## L10 AuCu in P4/mmm, +0.5% biaxial strain in the (001) plane
PBEsol results
minimum optical phonon frequency ω_min at the Γ point (imaginary modes negative): 158.0 cm-1

## TlC2O2 in C2/m
r2SCAN+rVV10 results
volume per atom: 16 Å3/atom

## Bi2AuO2I3 in Cmme
r2SCAN+rVV10 results
D_calc: 8.16 g/cm^3
decomposition energy (negative if stable): 10 meV/atom
atomization energy per atom: 3.19 eV atom⁻¹

## BaMg2Sb2 in I4/mmm, No. 139
r2SCAN results
volume per atom: 31 Å3/atom
lab value: BaMg2Sb2 (P-3m1): volume = 31.92 Å³/atom (diffraction)

## La2P in R-3m
r2SCAN+rVV10 results
volume per atom: 34 Å3/atom

## ordered BSe0.5S0.5 in R3m, No. 160
r2SCAN+rVV10, averaged at 300 K results
mean hole effective mass m_h*: 0.58 m_e

## ferrous telluride, atomically thin sheet
r2SCAN results
max. atomic spin moment m_s: 2.602 μB

## CaZnW2O8 in P2
PET-OMAD-S (machine-learned potential) results
minimum optical phonon frequency ω_min at the Γ point (imaginary modes negative): 64.64 cm-1

## Mn5O8 in R-3, double counting: following, kelvin: 600
PBEsol+DMFT at 600 K, paramagnetic results
DMFT band gap in the paramagnetic phase: 1.5 eV
largest long-time local moment (z component, paramagnetic DMFT): 3.9 μB
largest instantaneous local magnetic moment along one axis from DMFT: 4.00 μB

## KSnSb in P6_3mc, No. 186
r2SCAN+rVV10 results
D_calc: 4.31 g/cm^3
decomposition energy (negative if stable): -46 meV/atom
atomization energy per atom: 2.82 eV atom⁻¹

## HoAgSe2 in P2/m, No. 10
r2SCAN results
D_calc: 6.87 g/cm^3
decomposition energy (negative if stable): 19 meV/atom
lab value: HoAgSe2 (tetragonal, AgYbS2 type, I41md): density = 7.42 g/cm³ (X-ray)

## Li2ZnGeSe4 in I-4, No. 82
HSEsol results
theoretical direct band gap: 2.94 eV
D_calc: 4.26 g/cm^3
decomposition energy (negative if stable): -20 meV/atom
lab value: Li2ZnGeSe4 (monoclinic, Pc): band gap = 1.86 eV, density = 4.193 g/cm³ (calculated from X-ray cell)

## Tl2BiInO4 in C2/c, No. 15
r2SCAN+rVV10 results
theoretical direct band gap: 1.56 eV

## Li2CaVF8 in I-4
PBE+U results
a-axis lattice constant: 5.099 Å
lattice parameter c: 10.24 Å

## 2H-WSSe in P63mc, sheet, 1 layer
PET-MAD-S 1.6+D3(BJ) (machine-learned potential) results
cleavage energy: 0.5 J/m²

## luzonite-type In0.25Ga0.75P
GLLB-SC results
theoretical bandgap energy: 2.1 eV

## RbMg2As2H in I4mm
r2SCAN results
ΔH_f: -0.6 eV atom⁻¹

## chromic sulfide in C2/m, No. 12
r2SCAN+rVV10 results
conduction-band effective mass: 0.48 m_e

## B3N2As in I-4m2
PBEsol results
a-axis lattice constant: 2.830 Å
lattice parameter c: 12.13 Å
D_calc: 4.627 g/cm^3
average nearest-neighbor distance: 1.698 Å
minimum distance from As to its nearest neighbors: 1.950 Å
longest As–neighbour distance in the first coordination sphere: 1.950 Å

## TiPd2Pt in I4/mmm, No. 139
r2SCAN results
D_calc: 12.71 g/cm^3
atomization energy per atom: 5.39 eV atom⁻¹
total DOS at the Fermi energy: 0.26 per eV per atom

## LaBr3(ClO2)2 in P-1, No. 2
HSE06 results
theoretical direct band gap: 2.33 eV

## LuAgF4 in P-6, No. 174
HSE06 results
theoretical bandgap energy: 4.5 eV

## SrIrSn2 in Cmcm
r2SCAN results
theoretical bandgap energy: 0.0 eV

## CuSnO2 in P4mm, sheet, 2 layers
LDA results
remark: doubtful
cleavage energy: 0.3 J/m²